Simulation summary

Task: estimate the DFT-r2SCAN result for Bi3Mg2Sb3O14 in R-3m.
Answer: bulk-to-shear modulus ratio 1.87, longitudinal elastic wave velocity (v_l) 6.14 km s⁻¹, v_t 3.43 km s⁻¹, mean acoustic wave velocity 3.81 km s⁻¹, Debye temperature 486 K and κ_min 1.3 W/m-K

Task: estimate the DFT-r2SCAN result for SrSnTeO6 in P312.
Answer: bulk-to-shear modulus ratio 2.07, longitudinal elastic wave velocity (v_l) 5.48 km s⁻¹, v_t 2.97 km s⁻¹, mean acoustic wave velocity 3.32 km s⁻¹, Debye temperature 404 K and κ_min 1.1 W/m-K

Task: estimate the DFT-r2SCAN result for AgSnSbS4 in Imma.
Answer: bulk-to-shear modulus ratio 3.54, longitudinal elastic wave velocity (v_l) 4.23 km s⁻¹, v_t 1.91 km s⁻¹, mean acoustic wave velocity 2.16 km s⁻¹, Debye temperature 223 K and κ_min 0.54 W/m-K

Q: What does DFT-r2SCAN give for YMg14Al in Amm2 (remark: metallic, and in good metals electrons carry most of the heat)?
A: The bulk-to-shear modulus ratio is 2.28, the longitudinal elastic wave velocity (v_l) is 5.65 km s⁻¹, the v_t is 2.97 km s⁻¹, the mean acoustic wave velocity is 3.32 km s⁻¹, the Debye temperature is 349 K and the κ_min is 0.80 W/m-K.

Q: What does r2SCAN+U give for AgV(SO4)2 in R-3?
A: The bulk-to-shear modulus ratio is 1.56, the longitudinal elastic wave velocity (v_l) is 4.46 km s⁻¹, the v_t is 2.62 km s⁻¹, the mean acoustic wave velocity is 2.91 km s⁻¹, the Debye temperature is 380 K and the κ_min is 1.0 W/m-K.

Task: estimate the DFT-r2SCAN result for Ru4Al3Si in R-3m (remark: metallic, and in good metals electrons carry most of the heat).
Answer: bulk-to-shear modulus ratio 1.90, longitudinal elastic wave velocity (v_l) 7.02 km s⁻¹, v_t 3.90 km s⁻¹, mean acoustic wave velocity 4.35 km s⁻¹, Debye temperature 551 K and κ_min 1.5 W/m-K

Task: estimate the r2SCAN+rVV10 result for Sn6PTe3S2 in C2/m (remark: metallic, and in good metals electrons carry most of the heat).
Answer: bulk-to-shear modulus ratio 2.03, longitudinal elastic wave velocity (v_l) 3.82 km s⁻¹, v_t 2.09 km s⁻¹, mean acoustic wave velocity 2.33 km s⁻¹, Debye temperature 231 K and κ_min 0.49 W/m-K

Q: What does r2SCAN+U give for NiRhO2 in R-3m (remark: metallic, and in good metals electrons carry most of the heat)?
A: The bulk-to-shear modulus ratio is 2.08, the longitudinal elastic wave velocity (v_l) is 6.17 km s⁻¹, the v_t is 3.34 km s⁻¹, the mean acoustic wave velocity is 3.73 km s⁻¹, the Debye temperature is 503 K and the κ_min is 1.5 W/m-K.

Q: What does r2SCAN+rVV10 give for KSbP2Se6 in P21?
A: The bulk-to-shear modulus ratio is 1.92, the longitudinal elastic wave velocity (v_l) is 2.74 km s⁻¹, the v_t is 1.52 km s⁻¹, the mean acoustic wave velocity is 1.69 km s⁻¹, the Debye temperature is 167 K and the κ_min is 0.35 W/m-K.

Q: What does DFT-r2SCAN give for ordered SrIn0.5Ga1.5 in Cm (remark: metallic, and in good metals electrons carry most of the heat)?
A: The bulk-to-shear modulus ratio is 1.39, the longitudinal elastic wave velocity (v_l) is 3.99 km s⁻¹, the v_t is 2.42 km s⁻¹, the mean acoustic wave velocity is 2.68 km s⁻¹, the Debye temperature is 272 K and the κ_min is 0.57 W/m-K.

Task: estimate the DFT-r2SCAN result for anatase HfO2.
Answer: bulk-to-shear modulus ratio 3.95, longitudinal elastic wave velocity (v_l) 5.60 km s⁻¹, v_t 2.43 km s⁻¹, mean acoustic wave velocity 2.75 km s⁻¹, Debye temperature 340 K and κ_min 1.0 W/m-K
In the lab, HfO2 (P21/c) shows a Debye temperature of 484 K (polycrystal, from elastic constants, from sonic-resonance elastic moduli).

Task: estimate the DFT-r2SCAN result for ordered ZrAs0.5P0.5 in R3m (remark: metallic, and in good metals electrons carry most of the heat).
Answer: bulk-to-shear modulus ratio 1.66, longitudinal elastic wave velocity (v_l) 6.27 km s⁻¹, v_t 3.63 km s⁻¹, mean acoustic wave velocity 4.03 km s⁻¹, Debye temperature 445 K and κ_min 1.0 W/m-K